Calculations on PbInNpCl6 [#163] with r2SCAN+U yield a calculated band gap of 2.70 eV.
Calculations on C14H14O2 [#2] with r2SCAN+rVV10 yield a calculated band gap of 3.97 eV.
With DD-r2SCANH, we obtain for Cs2AgAs [#63] a calculated band gap of 1.97 eV.
With HSE, we obtain for Ra2PbHfO6 [Fm-3m] a calculated band gap of 3.47 eV.
Calculations on SrCaMgBi2 [#36] with HSE yield a calculated band gap of 0.64 eV.
Calculations on CaZnF4 [I41/amd] with HSE yield a calculated band gap of 7.33 eV.
With r2SCAN+U, we obtain for HgIn2NpBr6 [#146] a calculated band gap of 0.99 eV.
Calculations on RbLiFe2Cl8 [#12] with HSE yield a calculated band gap of 3.54 eV.
Calculations on MgCoCm2O6 [#14] with HSE yield a calculated band gap of 2.55 eV.
With DD-RSH-CAM, we obtain for triclinic Mg2V2O7 a calculated band gap of 5.82 eV.
With PBE0-1/3, we obtain for CsRbNa2Ti2O6 [#38] (+3.6% uniaxial strain along [100]) a calculated band gap of 6.84 eV.
Calculations on CH7N7O4 [#7] with HSE06+D3 yield a calculated band gap of 3.84 eV.
With r²SCAN, we obtain for BaPt3GeSb [#63] a calculated band gap of 0.00 eV.
Calculations on Bi4Ta2O11 [#2] with HSE yield a calculated band gap of 4.07 eV.
Calculations on Zr2Cu4ZnAl [#164] with BEEF-vdW yield a calculated band gap of 0.00 eV.
Calculations on HfCoAl [P-62m] with GGA-PBEsol yield a calculated band gap of 0.00 eV.
Calculations on Cd2Hg2ZnSe3S2 [#8] (+1% biaxial strain in the (100) plane) with evGW0@r2SCAN yield a calculated band gap of 0.86 eV.
As measured, CuGeO3 (Pmma) has a band gap of 3.5 eV (orthorhombic chain germanate, optical absorption). Calculations on orthorhombic CuGeO3 with HSE06+D3 yield a calculated band gap of 4.02 eV.
Calculations on C10H6B2N4F4 [C2/m] with r2SCAN+rVV10 yield a calculated band gap of 3.98 eV.
Calculations on CeIrGa3 [#107] with HSE yield a calculated band gap of 0.00 eV.
Calculations on TlMnTiCl6 [#9] with HSE yield a calculated band gap of 2.63 eV.
Calculations on BaCa2Bi2 [#164] with HSE yield a calculated band gap of 1.62 eV.
Calculations on C4H5NO4S [P-1] (-1% biaxial strain in the (100) plane) with GW (G0W0 from r2SCAN) yield a calculated band gap of 6.55 eV.
Calculations on MgCdZn2S4 [#82] with N12-SX yield a calculated band gap of 3.41 eV.
With HSE, we obtain for C6H5N3 [P21/m] a calculated band gap of 3.74 eV.
With r2SCAN+rVV10, we obtain for SnI2Cl2 [#15] a calculated band gap of 2.57 eV.
With SCAN+rVV10, we obtain for Ba2ZnHgO4 [P2/m] a calculated band gap of 2.81 eV.
With mTASK, we obtain for Ca3BeN2O [#123] (on the lattice of Sr3BeN2O) a calculated band gap of 2.61 eV.
With HSE, we obtain for LiYSe2 [#166] a calculated band gap of 2.40 eV.
With HSE, we obtain for Th3Ni3Bi4 [P4/nmm] a calculated band gap of 0.00 eV.
Calculations on ScInO3 [P63/mmc] with HSE yield a calculated band gap of 3.93 eV.
Calculations on TaV2N3 [#186] with MS1 yield a calculated band gap of 0.00 eV.